With r²SCAN, we obtain for cubic potassium chlorate(VII) an atomic volume of 17.3 Å³ per atom. Experiment gives KClO4 (F-43m) a volume of 17.37 Å³/atom (diffraction).
With r²SCAN, we obtain for LiRa$_2$ReO$_6$ (space group Fm-3m) an energy above the convex hull of 0.0 meV/atom, a cohesion energy of 5.42 eV per atom, a density ρ of 8.64 g/cm^3 and a formation energy E$_f$ calculated with spin–orbit coupling (SOC) of -2.508 eV per atom.
Calculations on CsRbCa$_2$Bi$_2$ (space group P4mm) with HSE yield a theoretical bandgap energy of 1.54 eV.
With r²SCAN+rVV10, we obtain for the (01-12) surface plane of ZnSn$_4$Te$_5$ (space group P3m1) a surface energy γ of 0.38 J/m^2.
With r²SCAN, we obtain for Cu2ZrSeS2 (space group C2/m) a m$_h$* (∥ b) of 0.40 mₑ, a hole eff. mass (10° from [101]) of 2.0 mₑ and a valence-band hole effective mass at an angle of 25° to c of 4.9 mₑ.
With r²SCAN with HSE06 band edges, we obtain for interstitial Ca in CaZr(SO4)3 (space group R3c) (remark: further charges may be stable) a (2+/1+) charge transition level above the VBM of 4.38 eV and a (2+/1+) charge transition level below the CBM of 1.52 eV.
Calculations on Zn$_2$ScSbO$_6$ (space group R3) with r²SCAN yield an energy separation ΔE to the next valence band of 0.00 eV.
With r²SCAN, we obtain for MnFe$_8$ (space group I4/mmm) an electric field gradient (EFG) V$_{zz}$ at manganese nuclei of -1.04 ×10²¹ V/m², a η$_Q$(Mn) of 0.00, a magnitude of C$_Q$(Mn) of 8.27 MHz and a Mn NQR frequency ν$_{NQR}$ (highest line) of 2.48 MHz.
With r²SCAN+rVV10, we obtain for RbAuI3 (space group C2/m) a rubidium 4p occupation number per atom of 6.0, a Rb 4p-band center vs. VBM (occupied states) of -10.38 eV, a gold 5d occupation number per atom of 9.5, an Au 5d-band center vs. VBM (occupied states) of -3.46 eV, an iodine 5p occupation number per atom of 5.4 and an I 5p-band center vs. VBM (occupied states) of -1.75 eV.
Calculations on the 119Sn Mössbauer spectrum of CoPtSn$_4$ (space group P4/mmm) with r²SCAN yield a Sn isomer shift δ (vs. CaSnO$_3$ or SnO$_2$) of 1.87 mm/s, a tin quadrupole splitting Δ of 0.56 mm/s, an electric field gradient (EFG) V$_{zz}$ at tin nuclei of -5.99 ×10²¹ V/m² and a η$_Q$(Sn) of 0.92.
With HSE, we obtain for Ga$_2$B$_2$N$_3$As (space group P3m1) (at p = 2 GPa) a theoretical bandgap energy of 0.00 eV.
With r²SCAN, we obtain for LaAuZn$_2$ (space group Cmcm) a g(E$_F$) of 0.56 per eV per atom.
Calculations on defect chalcopyrite cadmium indium selenide with r²SCAN+rVV10 yield a magnetization M of 0.00 μB/atom.
Calculations on MgAgAuAl (space group F-43m) with r²SCAN yield a C$_{11}$ of 123 GPa, a C$_{12}$ of 96.2 GPa and a C$_{44}$ of 63.1 GPa.
With r²SCAN+rVV10, we obtain for Pnma Sb2Se3(100) on Fm-3m PbS(100) a work of separation W$_{sep}$ of 0.293 J/m^2, a minimum interfacial distance of 3.25 Å and a dipole potential step across the interface of 0.0296 eV.
Calculations on ν-DyBO3 (space group P-1) (at 600 K) with r²SCAN yield a cubic anharmonic force as a percentage of the harmonic force at classical thermal displacements of 18, a 4ph percentage of the scattering rate of heat-carrying modes of 15 and a percent of lattice heat conduction due to interband phonon tunneling of 29.